Comparing methods with experiment: heat capacity at 300 K

AlTaO4 (C2/m). Calculations give 104.4 J/(K mol AlTaO4) with a learned potential, quasi-harmonic to first order, at constant pressure, on a structure that the potential relaxed and DFT didn't, 105.6 J/(K mol AlTaO4) with r2SCAN, quasi-harmonic to first order, at constant pressure, 105.6 J/(K mol AlTaO4) with r2SCAN, quasi-harmonic to first order, at constant pressure, with the electrons' part, if any and 107.4 J/(K mol AlTaO4) with PET-OMAD, quasi-harmonic to first order, at constant pressure (on a structure that the potential relaxed and DFT didn't), by a learned potential. In the lab it is 97.08 J/(mol K) (heat capacity, polycrystal, 273 K, DSC).

orthorhombic perovskite SrHfO3 (Pnma). Calculations give 103.5 J/(K mol SrHfO3) with r2SCAN, quasi-harmonic to first order, at constant pressure, with the electrons' part, if any and 103.5 J/(K mol SrHfO3) with r2SCAN. Measurements give 103.9 J/(mol K) (heat capacity, 300 K).

Li2Si2O5 (Ccc2). Calculations give 143.1 J/(K mol Li2Si2O5) with r2SCAN, quasi-harmonic to first order, at constant pressure, with the electrons' part, if any. Measurements give 144.7 J/(mol K) (heat capacity, powder, 298.15 K, adiabatic calorimetry).

α-V2O5 (Pmmn). Calculations give 125.3 J/(K mol V2O5) with r2SCAN+rVV10. Experiment gives 127.7 J/(mol K) (heat capacity, 298 K), 127.3 J/(mol K) (heat capacity, 298 K), 130.6 J/(mol K) (heat capacity, 298.15 K) and 130 J/(mol K) (heat capacity, 298 K).

downeyite (SeO2). Calculations give 57.9 J/(K mol SeO2) with r2SCAN+rVV10, quasi-harmonic to first order, at constant pressure, with the electrons' part, if any. Measurements give 58 J/(mol K) (heat capacity).

BaMn2P2 (I4/mmm). Calculations give 117.5 J/(K mol BaMn2P2) with r2SCAN, quasi-harmonic to first order, at constant pressure, with the electrons' part, if any. Experiment gives 122.7 J/(mol K) (heat capacity, ThCr2Si2-type tetragonal, single crystal, 291 K, heat capacity).

NbO (Pm-3m). Calculations give 41.14 J/(K mol NbO) with PET-OMAD-S (machine-learned potential), 41.2 J/(K mol NbO) with PET-OMAD, quasi-harmonic to first order, at constant pressure (on a structure that the potential relaxed and DFT didn't), by a learned potential, 41 J/(K mol NbO) with r2SCAN, 40.6 J/(K mol NbO) with PBEsol, quasi-harmonic to first order, at constant pressure and 40.44 J/(K mol NbO) with PBEsol. In the lab it is 41.29 J/(mol K) (heat capacity, 298 K) and 9.86 cal/(mol K) (heat capacity, 298 K).

L12 AuCu3 (Pm-3m). Calculations give 99.2 J/(K mol AuCu3) with PET-OMAD-S (machine-learned potential) and 98.6 J/(K mol AuCu3) with PBEsol. Experiment gives 24.5 J/(mol K) for Cu0.75Au0.25 (heat capacity, 298.15 K, isothermal calorimetry).

rock-salt ZrC (Fm-3m). Calculations give 38.52 J/(K mol ZrC) with PBE, 37.4 J/(K mol ZrC) with a learned potential, quasi-harmonic to first order, at constant pressure, without any electrons' part, on a structure that the potential relaxed and DFT didn't, 38 J/(K mol ZrC) with PBEsol, quasi-harmonic to first order, at constant pressure, with the electrons' part, if any, 38.18 J/(K mol ZrC) with r2SCAN and 37.9 J/(K mol ZrC) with PBEsol. Experiment gives 38 J/(mol K) (heat capacity) and 36.509 J/(mol K) (heat capacity, 298 K).

hexagonal close-packed Tc. Calculations give 24.07 J/(K mol Tc) with PET-OMAD-S (machine-learned potential) and 24.65 J/(K mol Tc) with PBEsol. Measurements give 25 J/(mol K) (heat capacity, 298.15 K), 23.5 J/(mol K) (heat capacity, hcp, 298 K), 24 J/(mol K) (heat capacity, 298 K) and 23.8 J/(mol K) (heat capacity, hcp).

K2O2 (Cmce). Calculations give 92 J/(K mol K2O2) with PBEsol, quasi-harmonic to first order, at constant pressure. Measurements give 115 J/(mol K) (heat capacity, 298 K) and 22.91 cal/(mol K) (heat capacity, 298 K).

CrF3 (R-3c). Calculations give 80 J/(K mol CrF3) with r2SCAN, quasi-harmonic to first order, at constant pressure, with the electrons' part, if any. Measurements give 78.7 J/(mol K) (heat capacity, 298 K).